Calculations on CoUO₄ (#74) with r2SCAN+U yield a calculated minimum direct band gap of 1.73 eV and a calculated electronic band gap E_g with SOC included of 1.48 eV. Calculations on PbS₃ (#11) with hybrid DFT (HSE06) yield a calculated minimum direct band gap of 0.69 eV, a calculated electronic band gap E_g with SOC included of 0.60 eV and a calculated lowest direct energy gap with spin–orbit effects of 0.70 eV. With hybrid DFT (HSE06), we obtain for Fe₃(SO₄)₄·2H₂O (#14) a calculated minimum direct band gap of 1.09 eV. Calculations on TiNbO₄ (#4) with r2SCAN+U yield a calculated minimum direct band gap of 0.42 eV. Calculations on V₂O₅ (vanadium(V) oxide) (#59) with hybrid DFT (HSE06) yield a calculated minimum direct band gap of 4.07 eV, a density ρ of 3.12 g/cc and a decomposition energy ΔE_d (compound minus competing phases) of -34 meV atom⁻¹. Experiment gives it a smallest direct gap of 2.3 eV (powder, diffuse reflectance) and a density of 3.357 g/cm³ (rhombic, 291 K). Calculations on BaSrMnO₄ (#107) with hybrid DFT (HSE06) yield a calculated minimum direct band gap of 2.04 eV. Calculations on Tl₂Cr₂SnSe₆ (#12) with hybrid DFT (HSE06) yield a calculated minimum direct band gap of 0.97 eV. Calculations on Li₂Ba₃Zr(PO₄)₄ (#147) with hybrid DFT (HSE06) yield a calculated minimum direct band gap of 5.48 eV.